{"compound": "Na2YRhO4", "space_group": "P2/m", "method": "HSE06", "computed band gap [eV]": 2.90}
{"compound": "Ca2AlTaO6", "space_group": "P21/c", "method": "r2SCAN", "computed band gap [eV]": 4.77}
{"compound": "Cs3Pb2Cl9", "space_group": "P-3m1", "method": "HSE06", "computed band gap [eV]": 0.00}
{"compound": "Nb3VTe8", "space_group": "R-3m", "method": "r²SCAN+rVV10", "computed band gap [eV]": 0.00}
{"compound": "KMgTlF4", "space_group": "I4mm", "method": "B3PW91", "computed band gap [eV]": 5.57}
{"compound": "ZrTa4Ir5", "space_group": "P4/mmm", "method": "r2SCAN", "computed band gap [eV]": 0.00}
{"compound": "K3Ag2PbCl9", "space_group": "P-3m1", "method": "HSE06", "computed band gap [eV]": 0.00}
{"compound": "HfSnO4", "space_group": "Cmmm", "method": "HSE06", "computed band gap [eV]": 4.12}
{"compound": "CuCd2GaS4", "space_group": "Pmn21", "method": "GW (G0W0 from r²SCAN)", "computed band gap [eV]": 1.52}
{"compound": "M'-YTaO4", "method": "G0W0 with spin-orbit coupling", "computed band gap [eV]": 6.28, "measured": "optical gap 5.1 eV (at an unstated temperature, from absorption and luminescence, on a powder)"}
{"compound": "TiP2S6", "space_group": "Fdd2", "method": "GW (G0W0 from r²SCAN)", "computed band gap [eV]": 2.62}
{"compound": "Fr2SeF6", "space_group": "P-3m1", "method": "r2SCAN", "computed band gap [eV]": 4.53}
{"compound": "Cd3HgS2Se2", "space_group": "R3m", "system": "(11-20)-oriented surface, 4.2-Å-thick slab", "method": "HSE12", "computed band gap [eV]": 2.91}
{"compound": "Np2SbO2", "space_group": "I4/mmm", "method": "HSE06", "computed band gap [eV]": 0.00}
{"compound": "BaSr2CdTe4", "space_group": "P2/m", "method": "WC", "computed band gap [eV]": 0.61}
{"compound": "Lu3NbO7", "space_group": "Pnma", "system": "in the La3NbO7 lattice", "method": "LDA", "computed band gap [eV]": 2.86, "measured": "unstrained Lu3NbO7 (alloy, Fm-3m): band gap 3.8 eV (absorption edge in optical transmission)"}